Formula	Symmetry	Method	Result	lab value
Ru4RhGa5	#123	r2SCAN	magnetic moment per atom 0.04 μB per atom	-
Cr2Se3	P-31c	vdW-DF	DOS within ~0.4 eV of EF 0.274 states/eV per atom; spin polarization around the Fermi energy 93.90 %; max. atomic spin moment ms 3.106 μB	Cr2Se3 (R-3): ordered moment 2.6 μB (for Cr, 6.5 K, quoted from the magnetic structure study of Adachi et al.)
Zr5Sn2C3	#166	r2SCAN	DOS within ~0.2 eV of EF 0.275 states/eV per atom	-
Na2MgP2O7	#155	r2SCAN	electron density-of-states effective mass 0.57 m_e; conduction-band effective DOS at 300 K 1.1e+19 cm^-3; energy separation between the two lowest conduction bands 2.92 eV; hole effective mass mh* 3.4 m_e; mh* (DOS) 12 m_e; valence-band effective DOS at 300 K 1e+21 cm^-3	-
Mg30CrTiO32	#123	r2SCAN+U	E_above_hull 44 meV per atom; theoretical density 3.70 g/cm3	-
Hf2Ni2AlBi	#122	r2SCAN	vibrational frequency with the highest IR intensity 212 cm^-1; integrated intensity of the strongest infrared absorption band 391 km/mol; sum of IR intensities 1758 km/mol; frequency of the highest polar LO mode 315 cm^-1	-
MgHfPtZn	#216	HSE12s	DOS within ~0.4 eV of EF 0.331 states/eV per atom	-
Li2US4	Imma	r2SCAN	hole effective mass along b 0.75 m_e; c-axis hole effective mass 2.2 m_e; m*h,a 7.5 m_e	-
Ta2Ru3Si2	#160	r2SCAN	B/G 2.24; longitudinal elastic wave velocity (vl) 5.96 km/s; transverse sound velocity 3.15 km/s; average elastic wave velocity vm 3.52 km/s; Debye characteristic temperature 422 K; lower limit of lattice thermal conductivity 1.1 W/m·K	-
Pt3Al	#221	r2SCAN	E_form -0.72 eV atom⁻¹	Pt3Al (P4/mbm): formation enthalpy -280 kJ/mol (quoted from the de Boer 1988 and Pretorius 1991 compilations)
GeSiO4	P3121	r2SCAN	high-frequency relative permittivity 2.63; lattice contribution to the permittivity ε_latt 2.56; RI 1.62; birefringence magnitude 0.016; reflectance R (hν < Eg) 0.056; high-frequency polarizability α∞ 6.58 Å³ per formula unit	-
EuMo(PO4)2	P-1	r2SCAN+U	mean Bader basin volume V_Bader of Eu 16.9 Å^3; mean Bader basin volume V_Bader of Mo 11.7 Å^3; mean Bader basin volume V_Bader of P 2.8 Å^3; mean Bader basin volume V_Bader of O 14.9 Å^3	-
cubic TiW(100) [bcc (100)] deposited on orthorhombic Co2Si(100)	-	r2SCAN+rVV10	work of interfacial separation 5.84 J m-2; shortest interatomic distance across the interface 2.23 Å; work function difference (TiW minus Co2Si) -0.259 eV	-
Y5HfSb6	#12	r2SCAN+rVV10	electronic density of states at the Fermi level N(EF) 0.21 per eV per atom	-
Tl2PbI4	C2/m	r2SCAN	electron band mass 0.27 m_e	-
MgCuF4	#14	HSE06	lattice parameter a 5.460 Å; length of lattice vector b 4.638 Å; lattice parameter c 5.725 Å; theoretical density 4.016 g/cm3; mean nearest-neighbour distance 1.931 Å; angle between the a and c axes of the conventional cell 110.8 degrees	-